crystal & space group & method & result & observed \\
\hline
V6WRu & Amm2 & DFT-r2SCAN & energy above hull 16 meV/atom; cohesive energy 5.48 eV/atom; states at Fermi level 1.01 per eV per atom; unenhanced Sommerfeld coefficient 19.12 mJ/(mol K²); density 9.07 g/cm³; formation energy with spin-orbit coupling -0.193 eV/atom & - \\
trigonal Tc₈N & P-3m1 & DFT-r2SCAN & energy above hull 12 meV/atom; cohesive energy 6.17 eV/atom; states at Fermi level 0.74 per eV per atom; unenhanced Sommerfeld coefficient 15.75 mJ/(mol K²); density 11.04 g/cm³ & - \\
α-AuSe & - & r2SCAN+rVV10 & energy above hull 0.0 meV/atom; cohesive energy 3.34 eV/atom; states at Fermi level 0.10 per eV per atom; unenhanced Sommerfeld coefficient 0.48 mJ/(mol K²); density 9.75 g/cm³; formation energy with spin-orbit coupling -0.082 eV/atom & AuSe (β, C2/m): formation enthalpy = -3.9 kJ/mol (298 K) \\
tetragonal Co₃CuGa₄ & P4/mmm & DFT-r2SCAN & energy above hull 43 meV/atom; cohesive energy 3.82 eV/atom; states at Fermi level 0.30 per eV per atom; unenhanced Sommerfeld coefficient 5.68 mJ/(mol K²); density 8.96 g/cm³ & - \\
tetragonal SrZn₂Bi₂ & I4/mmm & r2SCAN+rVV10 & energy above hull 117 meV/atom; cohesive energy 2.43 eV/atom; states at Fermi level 0.24 per eV per atom; unenhanced Sommerfeld coefficient 2.80 mJ/(mol K²); density 7.87 g/cm³; formation energy with spin-orbit coupling -0.330 eV/atom & - \\
TiCu9 & C2/m & DFT-r2SCAN & energy above hull 24 meV/atom; cohesive energy 3.99 eV/atom; states at Fermi level 0.43 per eV per atom; unenhanced Sommerfeld coefficient 10.2 mJ/(mol K²); density 8.63 g/cm³ & - \\
monoclinic CoSn₃ & P2₁/m & DFT-r2SCAN & energy above hull 139 meV/atom; cohesive energy 3.49 eV/atom; states at Fermi level 0.36 per eV per atom; unenhanced Sommerfeld coefficient 3.36 mJ/(mol K²); density 7.83 g/cm³; formation energy with spin-orbit coupling 0.142 eV/atom & - \\
Sr5Mg3 & P63/mcm & DFT-r2SCAN & energy above hull 69 meV/atom; cohesive energy 1.76 eV/atom; states at Fermi level 0.84 per eV per atom; unenhanced Sommerfeld coefficient 15.92 mJ/(mol K²); density 2.44 g/cm³ & - \\
cubic PdCuAuZn & F-43m & DFT-r2SCAN & energy above hull 39 meV/atom; cohesive energy 3.51 eV/atom; states at Fermi level 0.33 per eV per atom; unenhanced Sommerfeld coefficient 3.08 mJ/(mol K²); density 12.61 g/cm³; formation energy with spin-orbit coupling -0.293 eV/atom & - \\
monoclinic Ni₂Cu₂Ga & C2/m & DFT-r2SCAN & energy above hull 75 meV/atom; cohesive energy 4.12 eV/atom; states at Fermi level 0.53 per eV per atom; unenhanced Sommerfeld coefficient 6.20 mJ/(mol K²); density 9.15 g/cm³ & - \\
tetragonal ordered SrIn₀.₅Ga₃.₅ & P-4m2 & DFT-r2SCAN & energy above hull 12 meV/atom; cohesive energy 3.04 eV/atom; states at Fermi level 0.23 per eV per atom; unenhanced Sommerfeld coefficient 2.70 mJ/(mol K²); density 5.90 g/cm³ & - \\
monoclinic Zr₂Ti₃Ge₄ & P2₁/c & DFT-r2SCAN & energy above hull 0.0 meV/atom; cohesive energy 5.44 eV/atom; states at Fermi level 0.61 per eV per atom; unenhanced Sommerfeld coefficient 12.96 mJ/(mol K²); density 6.67 g/cm³ & - \\
tetragonal MgZn₂Ga & P4/mmm & DFT-r2SCAN & energy above hull 82 meV/atom; cohesive energy 1.92 eV/atom; states at Fermi level 0.29 per eV per atom; unenhanced Sommerfeld coefficient 2.72 mJ/(mol K²); density 5.75 g/cm³ & - \\
tetragonal Rh₂PdSn₂ & P4/mbm & DFT-r2SCAN & energy above hull 95 meV/atom; cohesive energy 4.68 eV/atom; states at Fermi level 0.38 per eV per atom; unenhanced Sommerfeld coefficient 4.55 mJ/(mol K²); density 10.63 g/cm³; formation energy with spin-orbit coupling -0.371 eV/atom & - \\
CoInTaSe3 & P21/m & DFT-r2SCAN & energy above hull 113 meV/atom; cohesive energy 4.36 eV/atom; states at Fermi level 0.18 per eV per atom; unenhanced Sommerfeld coefficient 2.58 mJ/(mol K²); density 7.22 g/cm³; formation energy with spin-orbit coupling -0.579 eV/atom & - \\
tetragonal Fe₄PdPt₅ & P4/mmm & DFT-r2SCAN & energy above hull 3 meV/atom; cohesive energy 5.42 eV/atom; states at Fermi level 0.63 per eV per atom; unenhanced Sommerfeld coefficient 14.9 mJ/(mol K²); density 15.31 g/cm³; formation energy with spin-orbit coupling -0.292 eV/atom & - \\
cubic VWCr₂ & Fm-3m & DFT-r2SCAN & energy above hull 91 meV/atom; cohesive energy 4.85 eV/atom; states at Fermi level 0.51 per eV per atom; unenhanced Sommerfeld coefficient 4.80 mJ/(mol K²); density 10.68 g/cm³; formation energy with spin-orbit coupling 0.056 eV/atom & - \\
tetragonal Mg₂Rh₂Si & P4/mbm & DFT-r2SCAN & energy above hull 12 meV/atom; cohesive energy 4.48 eV/atom; states at Fermi level 0.43 per eV per atom; unenhanced Sommerfeld coefficient 5.15 mJ/(mol K²); density 5.89 g/cm³ & - \\
monoclinic KNa₂RhF₈ & P2/m & DFT-r2SCAN & energy above hull 72 meV/atom; cohesive energy 3.58 eV/atom; states at Fermi level 0.38 per eV per atom; unenhanced Sommerfeld coefficient 10.8 mJ/(mol K²); density 3.20 g/cm³ & - \\
hexagonal RbPtP & P-6m2 & r2SCAN+rVV10 & energy above hull 130 meV/atom; cohesive energy 4.06 eV/atom; states at Fermi level 0.78 per eV per atom; unenhanced Sommerfeld coefficient 5.52 mJ/(mol K²); density 6.88 g/cm³; formation energy with spin-orbit coupling -0.551 eV/atom & - \\
La2MgIn9 & P4/mmm & DFT-r2SCAN & energy above hull 18 meV/atom; cohesive energy 3.01 eV/atom; states at Fermi level 0.48 per eV per atom; unenhanced Sommerfeld coefficient 13.7 mJ/(mol K²); density 7.07 g/cm³ & - \\
hexagonal MoPd₃Pt₃ & P6₃/m & DFT-r2SCAN & energy above hull 0.0 meV/atom; cohesive energy 5.20 eV/atom; states at Fermi level 0.65 per eV per atom; unenhanced Sommerfeld coefficient 10.71 mJ/(mol K²); density 15.77 g/cm³; formation energy with spin-orbit coupling -0.195 eV/atom & - \\
orthorhombic NbMnB₄ & Pbam & DFT-r2SCAN & energy above hull 126 meV/atom; cohesive energy 6.18 eV/atom; states at Fermi level 0.31 per eV per atom; unenhanced Sommerfeld coefficient 4.32 mJ/(mol K²); density 6.23 g/cm³ & - \\
CeMg2Si2-type BaPd₂As₂ & - & DFT-r2SCAN & energy above hull 0.0 meV/atom; cohesive energy 4.05 eV/atom; states at Fermi level 0.25 per eV per atom; unenhanced Sommerfeld coefficient 3.00 mJ/(mol K²); density 7.45 g/cm³ & Sommerfeld coefficient = 4.79 mJ/(mol K²) (from 0.45 to 5 K, from the heat capacity, on a single crystal) \\
LaMo6Se4S4 & P1 & DFT-r2SCAN & energy above hull 6 meV/atom; cohesive energy 4.99 eV/atom; states at Fermi level 0.52 per eV per atom; unenhanced Sommerfeld coefficient 18.4 mJ/(mol K²); density 6.38 g/cm³ & - \\
orthorhombic SrPdAg & Cmcm & DFT-r2SCAN & energy above hull 36 meV/atom; cohesive energy 3.36 eV/atom; states at Fermi level 0.32 per eV per atom; unenhanced Sommerfeld coefficient 2.28 mJ/(mol K²); density 7.21 g/cm³ & - \\
tetragonal Sc₁₁Al₂Ge₈ & I4/mmm & DFT-r2SCAN & energy above hull 0.0 meV/atom; cohesive energy 4.81 eV/atom; states at Fermi level 0.59 per eV per atom; unenhanced Sommerfeld coefficient 29.0 mJ/(mol K²); density 4.62 g/cm³ & - \\
tetragonal Ni₂MnAl & P4/mmm & DFT-r2SCAN & energy above hull 24 meV/atom; cohesive energy 4.51 eV/atom; states at Fermi level 0.33 per eV per atom; unenhanced Sommerfeld coefficient 3.12 mJ/(mol K²); density 6.89 g/cm³ & - \\
HoRu2P2 & I4/mmm & DFT-r2SCAN & energy above hull 0.0 meV/atom; states at Fermi level 0.36 per eV per atom; unenhanced Sommerfeld coefficient 4.25 mJ/(mol K²); density 9.27 g/cm³ & - \\
tetragonal V₈Ga & I4/mmm & DFT-r2SCAN & energy above hull 34 meV/atom; cohesive energy 4.56 eV/atom; states at Fermi level 0.98 per eV per atom; unenhanced Sommerfeld coefficient 20.79 mJ/(mol K²); density 6.50 g/cm³ & - \\
ScHf4Zr3N8 & R-3m & DFT-r2SCAN & energy above hull 37 meV/atom; cohesive energy 7.27 eV/atom; states at Fermi level 0.30 per eV per atom; unenhanced Sommerfeld coefficient 11.5 mJ/(mol K²); density 10.12 g/cm³; formation energy with spin-orbit coupling -1.965 eV/atom & - \\
tetragonal SmCoSb₂ & P4/nmm & DFT-r2SCAN & energy above hull 88 meV/atom; states at Fermi level 0.39 per eV per atom; unenhanced Sommerfeld coefficient 3.64 mJ/(mol K²); density 8.16 g/cm³; net moment without 4f moments 0.00 μB per formula unit; formation energy with spin-orbit coupling -0.675 eV/atom & - \\